Calculated properties

| Crystal | Space group | Theory | Result | observed |
|---|---|---|---|---|
| InSnSe | #139 | r2SCAN+rVV10 | ħω_p 5.61 eV; Fermi velocity v_F (rms) 10.2 ×10⁵ m/s; ρ·λ 16.8 ×10⁻¹⁶ Ω m²; lowest plasma frequency ω_p 4.18 eV; maximum Drude plasma frequency 6.21 eV; product of bulk resistivity and mean free path (ρ_0λ) along the optimal axis 13.6 ×10⁻¹⁶ Ω m² | - |
| TiPdSn | #194 | DFT (r2SCAN) | ħω_p 2.93 eV; Fermi velocity v_F (rms) 3.19 ×10⁵ m/s; ρ·λ 20.1 ×10⁻¹⁶ Ω m²; lowest plasma frequency ω_p 2.57 eV; maximum Drude plasma frequency 3.54 eV; product of bulk resistivity and mean free path (ρ_0λ) along the optimal axis 15.1 ×10⁻¹⁶ Ω m² | - |
| LaMg9Ni3 | #12 | DFT (r2SCAN) | ħω_p 3.38 eV; Fermi velocity v_F (rms) 4.10 ×10⁵ m/s; ρ·λ 18.8 ×10⁻¹⁶ Ω m²; lowest plasma frequency ω_p 3.05 eV; maximum Drude plasma frequency 3.89 eV; product of bulk resistivity and mean free path (ρ_0λ) along the optimal axis 15.3 ×10⁻¹⁶ Ω m² | - |
| Sc3MnRu4 | #123 | DFT (r2SCAN) | ħω_p 5.17 eV; Fermi velocity v_F (rms) 5.30 ×10⁵ m/s; ρ·λ 10.9 ×10⁻¹⁶ Ω m²; lowest plasma frequency ω_p 3.98 eV; maximum Drude plasma frequency 5.67 eV; product of bulk resistivity and mean free path (ρ_0λ) along the optimal axis 9.24 ×10⁻¹⁶ Ω m² | - |
| ordered Zr0.5Ti0.5Zn3 | #187 | DFT (r2SCAN) | ħω_p 3.90 eV; Fermi velocity v_F (rms) 4.02 ×10⁵ m/s; ρ·λ 14.8 ×10⁻¹⁶ Ω m²; lowest plasma frequency ω_p 3.63 eV; maximum Drude plasma frequency 4.03 eV; product of bulk resistivity and mean free path (ρ_0λ) along the optimal axis 14.4 ×10⁻¹⁶ Ω m² | - |
| Ta4GaSi | #124 | DFT (r2SCAN) | ħω_p 3.38 eV; Fermi velocity v_F (rms) 3.61 ×10⁵ m/s; ρ·λ 16.6 ×10⁻¹⁶ Ω m²; lowest plasma frequency ω_p 2.56 eV; maximum Drude plasma frequency 4.61 eV; product of bulk resistivity and mean free path (ρ_0λ) along the optimal axis 9.85 ×10⁻¹⁶ Ω m² | - |
| LaYIr2Ga2 | P-3m1 | DFT (r2SCAN) | ħω_p 4.49 eV; Fermi velocity v_F (rms) 5.49 ×10⁵ m/s; ρ·λ 14.2 ×10⁻¹⁶ Ω m²; lowest plasma frequency ω_p 3.52 eV; maximum Drude plasma frequency 4.90 eV; product of bulk resistivity and mean free path (ρ_0λ) along the optimal axis 12.3 ×10⁻¹⁶ Ω m² | - |
| SrRh4Sb2 | #136 | DFT (r2SCAN) | ħω_p 3.55 eV; Fermi velocity v_F (rms) 3.79 ×10⁵ m/s; ρ·λ 15.5 ×10⁻¹⁶ Ω m²; lowest plasma frequency ω_p 2.48 eV; maximum Drude plasma frequency 5.05 eV; product of bulk resistivity and mean free path (ρ_0λ) along the optimal axis 7.52 ×10⁻¹⁶ Ω m² | - |
| K3Ce3TiSe8 | #166 | r2SCAN+rVV10 | ħω_p 0.24 eV; Fermi velocity v_F (rms) 0.56 ×10⁵ m/s; ρ·λ 698 ×10⁻¹⁶ Ω m²; lowest plasma frequency ω_p 0.08 eV; maximum Drude plasma frequency 0.29 eV; product of bulk resistivity and mean free path (ρ_0λ) along the optimal axis 492 ×10⁻¹⁶ Ω m² | - |
| Sr2PdZn4Si3 | #115 | DFT (r2SCAN) | ħω_p 3.79 eV; Fermi velocity v_F (rms) 5.44 ×10⁵ m/s; ρ·λ 21.6 ×10⁻¹⁶ Ω m²; lowest plasma frequency ω_p 2.67 eV; maximum Drude plasma frequency 4.24 eV; product of bulk resistivity and mean free path (ρ_0λ) along the optimal axis 18.0 ×10⁻¹⁶ Ω m² | - |
| Sc5Ag3 | #123 | DFT (r2SCAN) | ħω_p 3.25 eV; Fermi velocity v_F (rms) 3.66 ×10⁵ m/s; ρ·λ 18.9 ×10⁻¹⁶ Ω m²; lowest plasma frequency ω_p 1.14 eV; maximum Drude plasma frequency 3.90 eV; product of bulk resistivity and mean free path (ρ_0λ) along the optimal axis 13.4 ×10⁻¹⁶ Ω m² | - |
| Ba2Cu | #139 | r2SCAN+rVV10 | ħω_p 3.37 eV; Fermi velocity v_F (rms) 4.83 ×10⁵ m/s; ρ·λ 21.2 ×10⁻¹⁶ Ω m²; lowest plasma frequency ω_p 3.06 eV; maximum Drude plasma frequency 3.52 eV; product of bulk resistivity and mean free path (ρ_0λ) along the optimal axis 18.7 ×10⁻¹⁶ Ω m² | - |
| YNiPdIn | F-43m | DFT (r2SCAN) | ħω_p 5.49 eV; Fermi velocity v_F (rms) 6.14 ×10⁵ m/s; ρ·λ 10.3 ×10⁻¹⁶ Ω m² | - |
| Sr3Pd2Au2Si4 | #71 | DFT (r2SCAN) | ħω_p 3.80 eV; Fermi velocity v_F (rms) 4.84 ×10⁵ m/s; ρ·λ 17.9 ×10⁻¹⁶ Ω m²; lowest plasma frequency ω_p 2.13 eV; maximum Drude plasma frequency 4.53 eV; product of bulk resistivity and mean free path (ρ_0λ) along the optimal axis 13.3 ×10⁻¹⁶ Ω m² | - |
| A15 Nb3Ge | Pm-3n | DFT (r2SCAN) | ħω_p 3.78 eV; Fermi velocity v_F (rms) 2.58 ×10⁵ m/s; ρ·λ 10.0 ×10⁻¹⁶ Ω m²; current spin polarisation P -30 % | Nb3Ge (Pm-3n): plasma energy = 4 eV (film, far-infrared transmission) |
| Rb2PaW3O12 | #166 | DFT (r2SCAN) | ħω_p 1.85 eV; Fermi velocity v_F (rms) 2.60 ×10⁵ m/s; ρ·λ 38.9 ×10⁻¹⁶ Ω m²; lowest plasma frequency ω_p 1.74 eV; maximum Drude plasma frequency 2.06 eV; product of bulk resistivity and mean free path (ρ_0λ) along the optimal axis 30.5 ×10⁻¹⁶ Ω m² | - |
| Ac4NiRhBr2 | #10 | r2SCAN+rVV10 | ħω_p 2.70 eV; Fermi velocity v_F (rms) 4.43 ×10⁵ m/s; ρ·λ 31.5 ×10⁻¹⁶ Ω m²; lowest plasma frequency ω_p 0.86 eV; maximum Drude plasma frequency 3.28 eV; product of bulk resistivity and mean free path (ρ_0λ) along the optimal axis 21.5 ×10⁻¹⁶ Ω m² | - |
| NbAuIn2 | #123 | DFT (r2SCAN) | ħω_p 4.24 eV; Fermi velocity v_F (rms) 7.34 ×10⁵ m/s; ρ·λ 22.2 ×10⁻¹⁶ Ω m²; lowest plasma frequency ω_p 4.22 eV; maximum Drude plasma frequency 4.25 eV; product of bulk resistivity and mean free path (ρ_0λ) along the optimal axis 21.6 ×10⁻¹⁶ Ω m² | - |
| LaMgN3 | #2 | DFT (r2SCAN) | ħω_p 2.56 eV; Fermi velocity v_F (rms) 4.27 ×10⁵ m/s; ρ·λ 34.2 ×10⁻¹⁶ Ω m²; lowest plasma frequency ω_p 0.66 eV; maximum Drude plasma frequency 4.29 eV; product of bulk resistivity and mean free path (ρ_0λ) along the optimal axis 12.6 ×10⁻¹⁶ Ω m² | - |
| Ca3In2Sn3 | Cmcm | DFT (r2SCAN) | ħω_p 2.39 eV; Fermi velocity v_F (rms) 3.39 ×10⁵ m/s; ρ·λ 32.5 ×10⁻¹⁶ Ω m²; lowest plasma frequency ω_p 2.16 eV; maximum Drude plasma frequency 2.53 eV; product of bulk resistivity and mean free path (ρ_0λ) along the optimal axis 30.0 ×10⁻¹⁶ Ω m² | - |
| SnBi3 | Pmmn | r2SCAN+rVV10 | ħω_p 6.28 eV; Fermi velocity v_F (rms) 10.6 ×10⁵ m/s; ρ·λ 14.3 ×10⁻¹⁶ Ω m²; lowest plasma frequency ω_p 3.96 eV; maximum Drude plasma frequency 8.39 eV; product of bulk resistivity and mean free path (ρ_0λ) along the optimal axis 9.06 ×10⁻¹⁶ Ω m² | - |
| Ta15Ru | #221 | DFT (r2SCAN) | ħω_p 6.58 eV; Fermi velocity v_F (rms) 5.17 ×10⁵ m/s; ρ·λ 6.29 ×10⁻¹⁶ Ω m² | - |
| PrGa6 | #125 | DFT (r2SCAN) | ħω_p 4.10 eV; Fermi velocity v_F (rms) 9.90 ×10⁵ m/s; ρ·λ 30.5 ×10⁻¹⁶ Ω m²; lowest plasma frequency ω_p 2.50 eV; maximum Drude plasma frequency 4.70 eV; product of bulk resistivity and mean free path (ρ_0λ) along the optimal axis 23.9 ×10⁻¹⁶ Ω m² | - |
| La6AuZn5 | #71 | DFT (r2SCAN) | ħω_p 3.23 eV; Fermi velocity v_F (rms) 3.25 ×10⁵ m/s; ρ·λ 18.2 ×10⁻¹⁶ Ω m²; lowest plasma frequency ω_p 2.84 eV; maximum Drude plasma frequency 3.49 eV; product of bulk resistivity and mean free path (ρ_0λ) along the optimal axis 16.1 ×10⁻¹⁶ Ω m² | - |
| Mg3InGa8 | #156 | DFT (r2SCAN) | ħω_p 6.87 eV; Fermi velocity v_F (rms) 9.76 ×10⁵ m/s; ρ·λ 10.7 ×10⁻¹⁶ Ω m²; lowest plasma frequency ω_p 4.76 eV; maximum Drude plasma frequency 7.71 eV; product of bulk resistivity and mean free path (ρ_0λ) along the optimal axis 8.75 ×10⁻¹⁶ Ω m² | - |
| MgZrZn | #107 | DFT (r2SCAN) | ħω_p 4.14 eV; Fermi velocity v_F (rms) 4.86 ×10⁵ m/s; ρ·λ 15.1 ×10⁻¹⁶ Ω m²; lowest plasma frequency ω_p 2.26 eV; maximum Drude plasma frequency 4.81 eV; product of bulk resistivity and mean free path (ρ_0λ) along the optimal axis 11.3 ×10⁻¹⁶ Ω m² | - |
| TaNbNi4Ir2 | Amm2 | DFT (r2SCAN) | ħω_p 2.18 eV; Fermi velocity v_F (rms) 2.74 ×10⁵ m/s; ρ·λ 34.7 ×10⁻¹⁶ Ω m²; lowest plasma frequency ω_p 1.59 eV; maximum Drude plasma frequency 2.51 eV; product of bulk resistivity and mean free path (ρ_0λ) along the optimal axis 27.7 ×10⁻¹⁶ Ω m² | - |
| Pr2Pd2Pb | #127 | DFT (r2SCAN) | ħω_p 3.76 eV; Fermi velocity v_F (rms) 5.02 ×10⁵ m/s; ρ·λ 18.8 ×10⁻¹⁶ Ω m²; lowest plasma frequency ω_p 3.27 eV; maximum Drude plasma frequency 4.57 eV; product of bulk resistivity and mean free path (ρ_0λ) along the optimal axis 15.2 ×10⁻¹⁶ Ω m² | - |
| MnPt2 | I41/amd | DFT (r2SCAN) | ħω_p 3.30 eV; Fermi velocity v_F (rms) 4.30 ×10⁵ m/s; ρ·λ 21.7 ×10⁻¹⁶ Ω m²; lowest plasma frequency ω_p 2.08 eV; maximum Drude plasma frequency 3.76 eV; product of bulk resistivity and mean free path (ρ_0λ) along the optimal axis 16.6 ×10⁻¹⁶ Ω m² | - |
| Pd2Sn8Sb | #1 | DFT (r2SCAN) | ħω_p 3.45 eV; Fermi velocity v_F (rms) 5.71 ×10⁵ m/s; ρ·λ 25.6 ×10⁻¹⁶ Ω m²; lowest plasma frequency ω_p 3.17 eV; maximum Drude plasma frequency 3.71 eV; product of bulk resistivity and mean free path (ρ_0λ) along the optimal axis 22.8 ×10⁻¹⁶ Ω m² | - |
| ScHf2Ag | #51 | DFT (r2SCAN) | ħω_p 3.09 eV; Fermi velocity v_F (rms) 3.32 ×10⁵ m/s; ρ·λ 18.4 ×10⁻¹⁶ Ω m²; lowest plasma frequency ω_p 2.56 eV; maximum Drude plasma frequency 3.36 eV; product of bulk resistivity and mean free path (ρ_0λ) along the optimal axis 15.7 ×10⁻¹⁶ Ω m² | - |
| BaAu2Si2 | #139 | DFT (r2SCAN) | ħω_p 5.56 eV; Fermi velocity v_F (rms) 8.35 ×10⁵ m/s; ρ·λ 13.6 ×10⁻¹⁶ Ω m²; lowest plasma frequency ω_p 5.27 eV; maximum Drude plasma frequency 6.11 eV; product of bulk resistivity and mean free path (ρ_0λ) along the optimal axis 11.6 ×10⁻¹⁶ Ω m² | - |